{"compound": "SrCO₃", "space_group": "P2₁/m", "experimental value": "SrCO3 (Pnma): static permittivity = 8.85 (powder, 298 K, dielectric measurement at 200 kHz)", "method": "DFT (PBEsol)", "static relative permittivity": 8}
{"compound": "MgHg₃Te₄ (magnesium mercury telluride)", "space_group": "Pmn2₁", "method": "r2SCAN and r2SCAN+rVV10", "static relative permittivity": 16}
{"compound": "Cd5(BO3)3Cl", "space_group": "Cm", "method": "DFT (r2SCAN)", "static relative permittivity": 14}
{"compound": "jadeite (NaAlSi₂O₆)", "space_group": "C2/c", "experimental value": "static permittivity = 10 (jadeite, 298 K)", "method": "DFT (r2SCAN)", "static relative permittivity": 7}
{"compound": "CuSiAsS", "space_group": "R3m", "method": "DFT (r2SCAN)", "static relative permittivity": 12}
{"compound": "tetragonal SiS₂", "system": "+2.25% shear deformation between [110] and [001]", "method": "DFT (r2SCAN)", "static relative permittivity": 7}
{"compound": "Sr₃CaCoO₆ (strontium calcium cobalt oxide)", "space_group": "R-3c", "method": "r2SCAN+U and HSE06", "static relative permittivity": 14}
{"compound": "BAsO₃", "space_group": "R3c", "method": "DFT (r2SCAN)", "static relative permittivity": 8}
{"compound": "NaTlSeS₂", "space_group": "Cc", "method": "DFT (PBEsol)", "remark": "doubtful", "static relative permittivity": 20}
{"compound": "La2ZnO4", "space_group": "Cmce", "method": "r2SCANh", "static relative permittivity": 70}
{"compound": "Mn₂FeCr₃O₈ (manganese iron chromium oxide)", "space_group": "R-3m", "method": "r2SCAN+U and HSE06", "static relative permittivity": 11}
{"compound": "BaZnOTe", "space_group": "P63mc", "method": "DFT (PBEsol)", "static relative permittivity": 12}
{"compound": "RbScGeCl6", "space_group": "P312", "method": "DFT (PBEsol)", "static relative permittivity": 11}
{"compound": "CdHfN₂ (cadmium hafnium nitride)", "space_group": "P3m1", "method": "DFT (PBEsol)", "remark": "doubtful", "static relative permittivity": 36}
{"compound": "BaBe(PO₄)F", "space_group": "Cc", "method": "DFT (r2SCAN)", "static relative permittivity": 10}
{"compound": "AgAlGeS₄", "space_group": "I-4", "method": "DFT (PBEsol)", "static relative permittivity": 9}